Reported measurements

[experimental] Co2HfSn (AlCu2Mn type, Fm-3m, 16 atoms per cell, powder): unit cell volume = 238.4 Å³
[experimental] NaI (Fm-3m, Z = 4): unit cell volume = 274.6 Å³
[experimental] (NH4)2PtCl6 (K2PtCl6 type (J1_1), Fm-3m, Z = 4): unit cell volume = 958.6 Å³
[experimental] C6H19PO7N4 (P21, Z = 2, 130 K, diffraction): unit cell volume = 618 Å³
[experimental] CuH5C3SIN3 (P21/c, 56 atoms per cell, 293 K, diffraction): unit cell volume = 768 Å³
[experimental] BiP4HO12 (P-1, Z = 2, diffraction): unit cell volume = 451.6 Å³
[experimental] Pd (fcc, Fm-3m, 4 atoms per cell, 298 K): unit cell volume = 58.86 Å³
[experimental] La4Si2O7Se3 (tetragonal, I41/amd, 128 atoms per cell, single crystal): unit cell volume = 2218 Å³
[experimental] Ca7MgSi4O16 (Pnnm, 112 atoms per cell, 296 K, diffraction): unit cell volume = 1344 Å³
[experimental] CdGeAs2 (chalcopyrite, I-42d, Z = 4, 298 K): unit cell volume = 396.1 Å³
[experimental] FeSb3 (skutterudite, Im-3, 32 atoms per cell): unit cell volume = 781.6 Å³
[experimental] Na3IrN6O12 (R-3m, hexagonal axes, Z = 3, diffraction): unit cell volume = 814.2 Å³
[experimental] BH4N (Pbcm, Z = 12, 180 K, diffraction): unit cell volume = 597.5 Å³
[experimental] H3C3NO (P21/c, Z = 4, 295 K, diffraction): unit cell volume = 299.9 Å³
[experimental] YRh4B4 (P42/nmc, 18 atoms per cell, single crystal, 293 K, single-crystal X-ray diffraction): unit cell volume = 208.7 Å³
[experimental] PdTe (NiAs type, P63/mmc, 4 atoms per cell): unit cell volume = 84.02 Å³
[experimental] Al2Fe3Si3O12 (Ia-3d, 160 atoms per cell, 293 K, diffraction): unit cell volume = 1531 Å³
[experimental] Fe3BO5 (high-temperature orthorhombic ludwigite, Pbam, Z = 4, single crystal, 320 K, single-crystal x-ray diffraction): unit cell volume = 358.5 Å³
[experimental] NaErS2 (R-3m, hexagonal axes, Z = 3): unit cell volume = 268.5 Å³
[experimental] Pd3Zr (DO24, P63/mmc, 16 atoms per cell): unit cell volume = 251.9 Å³
[experimental] Co3Mo (DO19, P63/mmc, Z = 2): unit cell volume = 93.56 Å³
[experimental] BaCa4Cu2N4 (P4/ncc, 44 atoms per cell, diffraction): unit cell volume = 853 Å³
[experimental] TiN (NaCl type, Fm-3m, Z = 4): unit cell volume = 76.12 Å³
[experimental] C20H13Br2P (P-1, Z = 2, 170 K, diffraction): unit cell volume = 857.9 Å³